We ran r2SCAN on SrCa3S4 (space group Cmmm) and found that its hole Frohlich coupling is 2.11, its hole polaron binding is 88 meV, its hole polaron mass is 1.3 m_e and its mean longitudinal polar phonon is 41 meV.
In experiments on GaO(OH) (Pnma), the band gap is 4.9 eV (nanostructure, UV-vis absorption). We ran HSE06 on α-GaO(OH) (space group Pnma) and found that its calculated band gap is 5.46 eV.
When the (10-12) surface of SrCd2Sb2 (space group P-3m1) (ending in Sb over Cd, from the bulk band edges) is calculated with HSE06, the surface ionization energy is 4.41 eV.
When tetragonal Ni2MnGa(100) surface (space group I4/mmm) (film 5.6 angstroms in thickness) is calculated with WC, the density of states within about 0.2 eV of the Fermi level is 0.654 states/eV per atom, the spin polarisation near the Fermi level is -33.78 % and the largest spin moment on one atom is 4.131 μB.
When trigonal Li3PtGaGe (space group P3m1) is calculated with r2SCAN, the formation energy is -0.55 eV per atom.
When orthorhombic PtSiSb2 (space group Cmc21) is calculated with r2SCAN+rVV10, the density is 8.82 g/cm³, the energy above competing phases is 26 meV/atom, the cohesive energy is 4.50 eV/atom and the states at Fermi level is 0.03 per eV per atom.
When SiH8 (space group I-4m2) (at 1 GPa) is calculated with HSE06+D3, the change in volume is -16.74 %.
We ran r2SCAN on tetragonal YAg4Al8 (space group I4/mmm) and found that its field gradient Vzz (Ag) is 1.78 ×10²¹ V/m² and its field gradient's asymmetry (Ag) is 0.81.
When hexagonal C6H6N9Na3O3 (space group P-62c) is calculated with r2SCAN+rVV10, the bulk modulus is 31 GPa.
We ran vdW-DF3-opt1 on orthorhombic CuC2N3 (space group Cmcm) (+1% equibiaxial strain in (001)) (remark: doubtful: it relaxed to a cell whose proportions differ from the given one's by over 8%) and found that its calculated smallest direct gap is 2.215 eV.
When cubic NbN(100) grown on VRh3(110) is calculated with r2SCAN+rVV10, the work of separation is 3.12 J/m², the shortest distance across is 2.17 Å and the contact potential is -1.34 eV.
We ran r2SCAN+U on orthorhombic TaWO4 (space group Cmmm) and found that its mean Bader basin volume (Ta) is 9.2 Å³, its mean Bader basin volume (W) is 12.9 Å³ and its mean Bader basin volume (O) is 12.5 Å³.